First-principles data

At the r2SCAN meta-GGA level, Pd3B2 (#14) shows a density of 9.33 g/cm³, an energy above competing phases of 50 meV/atom, a cohesive energy of 5.14 eV/atom and a states at Fermi level of 0.27 per eV per atom. According to r2SCAN meta-GGA, LaAl2Ca (#225) has a volume of 27 Å³ per atom. At the r2SCAN meta-GGA level, ZrPd5Au6 (Immm) shows a formation energy of -0.3 eV per atom. According to r²SCAN with HSE06 band edges, Al on Zn's site in Mg2ZnP2 (P3m1) (in the growth that favours it most) has a formation energy with Fermi level at valence band top (charge +1) of -0.35 eV and a formation energy with Fermi level at valence band top (charge 0) of 1.30 eV. At the r2SCAN meta-GGA level, Sn5Mn3La2 (#72) shows a net magnetic moment of 0.0 μB per atom. According to HSE06 hybrid DFT, the N(i)–Hf(Al) pair in aluminum nitride has a net spin moment (charge +1) of 1 μB, a net spin moment (charge 0) of 0 μB and a net spin moment (charge -2) of 0 μB. At the HSE06 hybrid DFT level, SrYCoO4 (C2) shows a theoretical least direct gap of 3.02 eV and a theoretical band gap with spin-orbit coupling of 3.01 eV. At the r2SCAN meta-GGA level, the (011) surface of CaNiPt (Imma) (ending in Pt over Ca) shows a work function of 3.5 eV. At the DFT (PBEsol) level, Ca6Te2S3Se (#5) shows a hole mass (harmonic mean over directions) of 0.412 m_e, a shear modulus (Hill average) of 33.28 GPa, a Young's modulus (Hill average) of 81.83 GPa, a Poisson's ratio (Hill average) of 0.230 and a longitudinal speed of sound in a polycrystal of 5.125 km/s. According to r²SCAN+rVV10, stannite-type copper zinc silicon selenide has a formation energy of -0.5 eV per atom. At the r2SCAN meta-GGA level, Cs4Rb2PAs (P-6m2) shows a theoretical band gap of 0.2 eV. According to HSE06 hybrid DFT, TlNa2SbBr6 (#146) has a theoretical band gap of 3.2 eV. At the r2SCAN meta-GGA level, CsMoO11N3 (#5) shows a static dielectric constant of 6. At the r2SCAN meta-GGA level, erbium phosphate (#141) (at 300 K) shows a lattice thermal conductivity (a) of 14 W/(m K), a lattice thermal conductivity (b) of 14 W/(m K) and a lattice thermal conductivity (c) of 19 W/(m K). In the lab, it shows a thermal conductivity of 12.01 W/(m K) (polycrystal, 98% dense, 293 K, from thermal diffusivity and specific heat). According to r2SCAN meta-GGA, CeBaN2 (#194) has a volume of 18 Å³ per atom. According to SevenNet-0 (machine-learned potential), RuCrW2N4 (#156) has a lowest optical phonon at the zone centre (negative if imaginary) of -70.46 cm⁻¹. At the r²SCAN+U level, PuURbO6 (#12) shows an energy above hull of 107 meV/atom and a density of 6.36 g/cm³. According to r²SCAN with HSE06 band edges, the point defect Mg(Al) in CaAlO4B (#37) (in the growth that favours it most) (remark: further charges may be stable) has a formation energy with Fermi level in mid gap of 1.25 eV. According to SevenNet-l3i5 (machine-learned potential), Al5N2PSbAs (#8) has an elastic Debye temperature of 354.5 K. According to r2SCAN meta-GGA, PbBeMgGeAs4 (#5) has a theoretical band gap of 0.3 eV. According to HSE06 hybrid DFT, Au5Mn2Sb (I4/mmm) has a density of states within about 0.2 eV of the Fermi level of 0.320 states/eV per atom and a largest spin moment on one atom of 4.510 μB. At the DFT (PBEsol) level, a (110) slab of Ni4Pt5Co (#123) (3.8 Å film) shows a density of states within about 0.2 eV of the Fermi level of 1.631 states/eV per atom, a spin polarisation near the Fermi level of -48.36 % and a largest spin moment on one atom of 2.068 μB. According to r²SCAN+rVV10, In2SrI8 (#12) has a shear modulus of 4 GPa and a Young's modulus of 10 GPa. According to HSE06 hybrid DFT, ZnTbCsTeSe2 (#63) (remark: 4f levels left out) has a theoretical least direct gap of 2.76 eV, a theoretical band gap with spin-orbit coupling of 2.51 eV and a theoretical least direct gap with spin-orbit coupling of 2.58 eV.